Calculated properties

HgZnSnTe4 (I-4, no. 82) by r²SCAN+rVV10 => bulk modulus B0 29 GPa
BaCu4P2 (Cmmm) by r²SCAN => bulk modulus B0 76 GPa
Pt3Cu2Al2 (R3m, no. 160) by PET-MAD-S 1.6 (machine-learned potential) => bulk modulus B0 159 GPa
TaWB2 (I41md) by r²SCAN => bulk modulus B0 330 GPa; vs measured: Ta0.5W0.5B (alloy, Cmcm): bulk modulus 337 GPa (radial X-ray diffraction in a diamond-anvil cell)
Na4CuO3 (Cm, no. 8) by r²SCAN+U => bulk modulus B0 54 GPa
Ca3MgZn (Cmcm, no. 63) by r²SCAN => bulk modulus B0 26 GPa
P2H (C2/m, no. 12) by r²SCAN+rVV10 => bulk modulus B0 22 GPa
Ti2TaMoCu2 (P2_1/m, no. 11), m/n superlattice, m = 2, n = 2 by SevenNet-l3i5 (machine-learned potential) => bulk modulus B0 151 GPa
ZrNbNi12Sb2 (I4/mmm, no. 139) by PBEsol => bulk modulus B0 199 GPa
ZrAsSe (Immm, no. 71) by r²SCAN => bulk modulus B0 100 GPa
GaHfMoO6 (P4_2nm, no. 102) by r²SCAN+U => bulk modulus B0 230 GPa
MgF2 (Fd-3m, no. 227) by r²SCAN+rVV10 => bulk modulus B0 40 GPa; vs measured: MgF2 (P42/mnm): bulk modulus 99.1 GPa
Ca2AuZn4Ga3 (P-4m2, no. 115) by r²SCAN => bulk modulus B0 69 GPa
Fe6Pd8CoNi (Cmmm, no. 65) by EAM (force field) => bulk modulus B0 177 GPa
Pb4SnS4Se (R3m) by SevenNet-l3i5 (machine-learned potential) => bulk modulus B0 51 GPa
Sr3GeO5 (P-43m) by r²SCAN => bulk modulus B0 90 GPa